Calculated properties

Nb2BeN (Cmcm)
functional: r2SCAN meta-GGA
magnetic moment: 0.00 μB/atom

Ca incorporated in a 10-nanometer Ga24In12N36 film
functional: VASP (HSE06 on PBE+U geometries)
defect level above the VBM: 0.4976 eV
capture barrier for electrons: 0.577 eV
log10 of the SRH recombination lifetime: -3.87 s
log10 internal QE at 10 A/cm^2 drive: 1.92 %

ScNbRh2 (Fm-3m)
functional: DFT (PBE)
calculated VBM–CBM gap: 0.00 eV

rock-salt SnTe (Fm-3m)
functional: r2SCAN meta-GGA
cell volume per atom: 32.2 Å³/atom
observed: volume 31.55 Å³/atom (diffraction)